Simulation summary

Calculations on Fe₃Os₂RuTa₃Zn₃ (space group Imm2) with PBEsol+DMFT yield an electronic specific heat coefficient Cel/T of 56.21 mJ/(mol K²).
Calculations on C₂NbW (space group Pmc2₁) ((4+4) SL) with PBEsol+DMFT yield an electronic specific heat coefficient Cel/T of 6.016 mJ/(mol K²).
With PBEsol+DMFT, we obtain for Mn3B4 (space group Immm) (at 16 GPa) an electronic specific heat coefficient Cel/T of 74.06 mJ/(mol K²).
Calculations on a (101̄0) slab of Co₅Ir (space group P6̄2m) (3.8 Å slab) with PBEsol+DMFT yield an electronic specific heat coefficient Cel/T of 186.24 mJ/(mol K²).
Calculations on BaLuCuAlO5 (space group P4mm) with PBEsol+DMFT yield an electronic specific heat coefficient Cel/T of 6.741 mJ/(mol K²).
With PBEsol+DMFT, we obtain for GaRu₂Sc (space group Fm3̄m) an electronic specific heat coefficient Cel/T of 13.688 mJ/(mol K²).
With PBEsol+DMFT, we obtain for alpha-MoB2 (space group P6/mmm) an electronic specific heat coefficient Cel/T of 4.125 mJ/(mol K²). As measured, MoB2 (phase not stated) has a Sommerfeld coefficient of 3.39 mJ/(mol K²).
Calculations on CoNi₂ (space group C2/m) (under uniaxial strain of -1% in the [010] direction) with PBEsol+DMFT yield an electronic specific heat coefficient Cel/T of 59.61 mJ/(mol K²).
Calculations on a (110) slab of NiPY₂ (space group Amm2) (8.3 Å slab) with PBEsol+DMFT yield an electronic specific heat coefficient Cel/T of 5.388 mJ/(mol K²).
With PBEsol+DMFT, we obtain for B₄VW (space group Pmmm) an electronic specific heat coefficient Cel/T of 7.872 mJ/(mol K²).
Calculations on a (001) slab of ScSiTi (~7 Å thick, indexed on the ordered crystal's axes) with PBEsol+DMFT yield an electronic specific heat coefficient Cel/T of 7.629 mJ/(mol K²).
Calculations on IrCo5Ag2 (space group Amm2) (+0.5% uniaxial strain along [001]) with PBEsol+DMFT yield an electronic specific heat coefficient Cel/T of 275.36 mJ/(mol K²).
Calculations on NbZn₃Zr₂ (space group P4/mmm) with PBEsol+DMFT yield an electronic specific heat coefficient Cel/T of 9.744 mJ/(mol K²).
Calculations on NbO₃Pb (space group Pm3̄m) (constrained to the BaNbO₃ lattice) with PBEsol+DMFT yield an electronic specific heat coefficient Cel/T of 5.905 mJ/(mol K²).
With PBEsol+DMFT, we obtain for Co₄Ir₃Rh (space group P4mm) (at a pressure of 6 GPa) an electronic specific heat coefficient Cel/T of 108.64 mJ/(mol K²).
With PBEsol+DMFT, we obtain for FeGa₅Zr₆ (space group Immm) an electronic specific heat coefficient Cel/T of 53.87 mJ/(mol K²).
Calculations on NiPd₄ (space group C2/m) with PBEsol+DMFT yield an electronic specific heat coefficient Cel/T of 39.490 mJ/(mol K²).
Calculations on Cr12Ir3Rh (space group Fm-3) with PBEsol+DMFT yield an electronic specific heat coefficient Cel/T of 88.02 mJ/(mol K²).
Calculations on Hf₄MoNb (space group Cmmm) with PBEsol+DMFT yield an electronic specific heat coefficient Cel/T of 16.608 mJ/(mol K²).
Calculations on In₃Rh₂Sc₃ (space group P6̄2m) with PBEsol+DMFT yield an electronic specific heat coefficient Cel/T of 16.296 mJ/(mol K²).
With PBEsol+DMFT, we obtain for a (101̄1) slab of Ir₂Ni₃ (space group R3̄m) (4.5 Å slab) an electronic specific heat coefficient Cel/T of 49.005 mJ/(mol K²).
Calculations on NbS (space group P-6m2) with PBEsol+DMFT yield an electronic specific heat coefficient Cel/T of 3.486 mJ/(mol K²).
With PBEsol+DMFT, we obtain for Fe₃Nb (space group Pm3̄m) an electronic specific heat coefficient Cel/T of 36.524 mJ/(mol K²).
Calculations on niobium disulphide (NbS2) (space group P4₂/mnm) (at a pressure of 2.5 GPa) with PBEsol+DMFT yield an electronic specific heat coefficient Cel/T of 3.927 mJ/(mol K²). As measured, NbS2 (P63/mmc) has a Sommerfeld coefficient of 18.39 mJ/(mol K²) (below 10 K, from the heat capacity, on a polycrystal).